{"formula": "Sm5Ga3 (P4/ncc, Z = 4, 293 K, diffraction)", "source": "experimental", "unit cell volume": "863.8 Å³, or 26.99 Å³ per atom"}